[DFT-r2SCAN] alpha-magnesium bismuthide (P-3m1, #164): bulk modulus = 41 GPa; vs experiment: bulk modulus 37 GPa (trigonal CaAl2Si2-type, 300 K, equation of state fit to powder XRD)
[DFT-r2SCAN] Hf2AuAl (Amm2, #38): resistivity times mean free path along worst axis = 23.8 ×10⁻¹⁶ Ω m²
[DFT-r2SCAN] CoPt2Cu2 (P-3m1, #164), -2.4% uniaxial strain along [0001]: volume = 13.1 Å³/atom
[r2SCAN with HSE06 band edges] Ba5SrO6 (C2/m, #12), nickel on the strontium site (Ni_Sr): transition level above valence band (-1/-2) = 3.15 eV, transition level below conduction band (-1/-2) = 0.33 eV
[r2SCAN with HSE06 band edges] CaSc2TiO6 (R3, #146), thulium on the calcium site (Tm_Ca), in the growth that favours it most (remark: further charges may be stable): formation energy with Fermi level in mid gap = -1.33 eV
[DFT-r2SCAN] 2H-copper aluminum oxide, -1.5% uniaxial strain along [1-100]: lowest optical phonon at the zone centre (negative if imaginary) = 77.04 cm⁻¹, mean lattice thermal conductivity at 300 K = 69.33 W/(m K), lattice thermal conductivity across the c axis at 300 K = 62.48 W/(m K), lattice thermal conductivity along the c axis at 300 K = 83.02 W/(m K), mean lattice thermal conductivity at 300 K with a single isotope of each element = 70.40 W/(m K); vs experiment: unstrained CuAlO2 (delafossite, R-3m): thermal conductivity 3.5 W/(m K) (298 K, bulk material)
[r2SCAN+U] MgV2O2F6 (P1, #1): energy above hull = 102 meV/atom, density = 2.81 g/cm³
[r2SCAN+rVV10 shifted to the HSE06 gap] Rb2DyErSe4 (P2/m): refractive index at long wavelengths = 2.27, electronic permittivity = 5.15, refractive index at 589 nm = 2.41, birefringence at long wavelengths = 0.103, birefringence at 589 nm = 0.143, onset of direct absorption at 1 per μm = 3.50 eV